Benchmark for corundum-type V2O3 (R-3c)

Longitudinal speed of sound
- calculated, PBE+D3: 8.2 km/s
- calculated, vdW-DF2: 8.06 km/s
- calculated, LAK: 8.47 km/s
- calculated, DFT (LDA): 8.61 km/s
- calculated, vdW-DF-cx: 8.79 km/s
- calculated, DFT (r2SCAN): 7.97 km/s
- calculated, BLYP: 8.1 km/s
- calculated, DFT (PBEsol): 8.85 km/s
- calculated, r2SCAN+D4: 8.04 km/s
- calculated, vdW-DF3-opt2: 8.75 km/s
- calculated, rev-vdW-DF2: 8.18 km/s
- calculated, revPBE: 8.05 km/s
- calculated, DFT (PBE): 8.16 km/s
- calculated, PBE+U: 8.09 km/s
- measured: 7.517 km/s (α-Al2O3 type (trigonal), single crystal, 273 K, Hill average, ultrasonic pulse)

Lattice constant c
- calculated, hybrid DFT (HSE06): 13.86 Å
- calculated, r2SCAN+rVV10: 13.94 Å
- calculated, HSEsol: 13.79 Å
- calculated, BLYP: 14.35 Å
- calculated, PBE0: 13.86 Å
- calculated, optB86b-vdW: 14.23 Å
- calculated, revTPSS: 14.12 Å
- calculated, DFT (PBEsol): 14.23 Å
- calculated, SCAN: 13.92 Å
- calculated, DFT (r2SCAN): 14.01 Å
- calculated, vdW-DF3-opt2: 14.25 Å
- calculated, r2SCAN+D4: 13.93 Å
- calculated, DFT (PBE): 14.29 Å
- calculated, revPBE: 14.34 Å
- measured: 14.003 Å (corundum, single crystal, metallic phase)
- measured: 14.008 Å (karelianite)
- measured: 14.005 Å (corundum, 298 K)
- measured: 14.002 Å (corundum, 298 K)

Volume
- calculated, DFT (r2SCAN): 10 Å³/atom
- calculated, DFT (PBEsol): 9.37 Å³/atom
- calculated, CHGNet 0.3.0 (machine-learned potential): 10.75 Å³/atom
- calculated, BEEF-vdW: 10.3 Å³/atom
- calculated, rev-vdW-DF2: 9.67 Å³/atom
- calculated, HSE03: 10.12 Å³/atom
- calculated, optB88-vdW: 9.81 Å³/atom
- calculated, hybrid DFT (HSE06): 10.06 Å³/atom
- calculated, PET-OMat-S (machine-learned potential): 10.72 Å³/atom
- calculated, PBE0: 10.06 Å³/atom
- calculated, LAK: 10.36 Å³/atom
- calculated, AM05: 9.36 Å³/atom
- calculated, DFT (PBE): 9.769 Å³/atom
- calculated, SevenNet-l3i5 (machine-learned potential): 10.73 Å³/atom
- measured: 9.91 Å³/atom (diffraction)

Lattice constant a
- calculated, DFT (PBE): 4.892 Å
- calculated, PBE+D3: 4.845 Å
- calculated, DFT (r2SCAN): 4.973 Å
- calculated, r2SCAN+rVV10: 4.941 Å
- calculated, hybrid DFT (HSE06): 5.014 Å
- calculated, revPBE: 4.939 Å
- calculated, AM05: 4.773 Å
- calculated, HSE06+D3: 4.972 Å
- calculated, vdW-DF-cx: 4.793 Å
- calculated, PBE0: 5.016 Å
- calculated, vdW-DF2: 5.027 Å
- calculated, revPBE+D3: 4.845 Å
- calculated, DFT (PBEsol): 4.775 Å
- calculated, MS2: 5.016 Å
- measured: 4.952 Å (corundum, 298 K)

C11
- calculated, DFT (PBE): 298 GPa
- calculated, DFT (LDA): 358 GPa
- calculated, revPBE: 287 GPa
- calculated, HSE06+D3: 366 GPa
- calculated, PBE0: 357 GPa
- calculated, hybrid DFT (HSE06): 356 GPa
- calculated, vdW-DF-cx: 359 GPa
- calculated, optB88-vdW: 306 GPa
- calculated, AM05: 361 GPa
- calculated, SCAN: 333 GPa
- calculated, DFT (PBEsol): 367 GPa
- calculated, r2SCANh: 353 GPa
- calculated, DFT (r2SCAN): 301 GPa
- calculated, r2SCAN+D3: 309 GPa
- measured: 216 GPa (trigonal, single crystal, 293 K, ultrasonic)

Transverse speed of sound
- calculated, AM05: 4.76 km/s
- calculated, revPBE: 4.36 km/s
- calculated, DFT (PBEsol): 4.78 km/s
- calculated, revPBE+D3: 4.37 km/s
- calculated, vdW-DF-cx: 4.75 km/s
- calculated, r2SCAN+D3: 4.27 km/s
- calculated, optB88-vdW: 4.39 km/s
- calculated, PBE+D3: 4.37 km/s
- calculated, rev-vdW-DF2: 4.36 km/s
- calculated, optB86b-vdW: 4.36 km/s
- calculated, r2SCAN+D4: 4.27 km/s
- calculated, DFT (LDA): 4.51 km/s
- calculated, DFT (r2SCAN): 4.25 km/s
- calculated, DFT (PBE): 4.38 km/s
- measured: 4.058 km/s (α-Al2O3 type (trigonal), single crystal, 273 K, Hill average, ultrasonic pulse)